First-principles data

[r²SCAN] KSbS2 [C2/c], -1.5% uniaxial strain along [010]: volume = 30 Å³ per atom
[r²SCAN] PtCu3 [Fmmm]: volume = 13 Å³ per atom
[r²SCAN] NaSbF6 [Fm-3m]: volume = 18 Å³ per atom; vs experimental value: volume 17.13 Å³/atom (diffraction)
[PBEsol] NaCa3Bi3 [R3c]: volume = 31 Å³ per atom
[r2SCAN+D3(BJ)] Al4NAs3 [Pmm2]: volume = 19 Å³ per atom
[r²SCAN] BaAg2P2 [I4/mmm]: volume = 21 Å³ per atom
[r²SCAN] Mg3ZnSe4 [Cm]: volume = 25 Å³ per atom
[HSE06] ScNi4In [F-43m]: volume = 13 Å³ per atom
[r²SCAN] SmCoGe [Pnma]: volume = 19 Å³ per atom
[r²SCAN] Ca4ScIn5 [P4/mmm]: volume = 27 Å³ per atom
[HSE06] AgMn12Se12At [R3]: volume = 27 Å³ per atom
[r²SCAN] SrMn2AsP [I4mm]: volume = 21 Å³ per atom
[r2SCAN+rVV10] SrCdInSb2 [R-3m]: volume = 32 Å³ per atom
[r²SCAN] ZrMn3Pd12 [P4/mmm]: volume = 15 Å³ per atom
[r2SCAN+D3] NbBr5 [P-1]: volume = 31 Å³ per atom; vs experimental value: volume 30.28 Å³/atom (215 K, diffraction)
[r²SCAN] MoCo3SiGe3 [P1], at 5 GPa: volume = 13 Å³ per atom